Computed values

CsRbSe (P4/nmm) | sX-LDA | computed band gap 2.40 eV
PbSb2O6-type CaSb2O6 (P-31m) | DFT (r2SCAN) | mean on site force constant (Ca) 104 N/m | mean on site force constant (Sb) 611 N/m | mean on site force constant (O) 239 N/m
BaIn2S2Se2 (Cccm) | hybrid DFT (HSE06) | computed widest gap near the Fermi level 2.997 eV | computed gap between filled and empty levels 2.997 eV
CaCeCuS4 (P21/m) | DFT (r2SCAN) | states at the Fermi level per eV per atom of its element (Ca 3d) 0.009 | states at the Fermi level per eV per atom of its element (Ce 5d) 0.032 | states at the Fermi level per eV per atom of its element (Ce 4f) 2.20 | states at the Fermi level per eV per atom of its element (Cu 3d) 0.085 | states at the Fermi level per eV per atom of its element (S 3p) 0.078
Ni5Ge3 (C2/c), (001) slab, top layer Ni, then Ni and Ge | DFT (r2SCAN) | work function 4.69 eV
BaLaCoTaO6 (Cm) | r²SCAN+U | sizes of spin moments (with spin-orbit coupling, Co) 2.62 μB
RbFeS2 (Immm) | r²SCAN+rVV10 | mean electron effective mass 6.60 m_e
HgCd3Te4 (P-43m) | DFT (r2SCAN) | Frohlich binding (hole) 12 meV | Frohlich binding (electron) 4 meV
AuGaSe2 (I-42m) | r²SCAN+rVV10 | vibrational free energy (50 K) 24 meV/atom | vibrational free energy (100 K) 17 meV/atom | vibrational free energy (200 K) -9 meV/atom | vibrational free energy (298 K) -46 meV/atom | vibrational free energy (600 K) -204 meV/atom | vibrational free energy (1000 K) -474 meV/atom
VMoSi4 (C2/m) | DFT (r2SCAN) | nearest neighbours (Si–Si) 2.55 Å | nearest neighbours (V–Si) 2.55 Å | nearest neighbours (Mo–Si) 2.60 Å
Mn3Ni3Sn2 (R3m) | DFT (r2SCAN) | net magnetic moment 0.00 μB/atom; vs experiment: Ni1.5Mn1.5Sn (alloy, Fm-3m): saturation moment per atom 1 μB (3 K, SQUID M(H) extrapolated from 7 T to zero field)
WP2(010) [Cmc21]/Zr3N4(101) [Pnma] interface | r²SCAN+rVV10 (remark: this method failed a lab check: work of separation) | work of separation 1.51 J/m²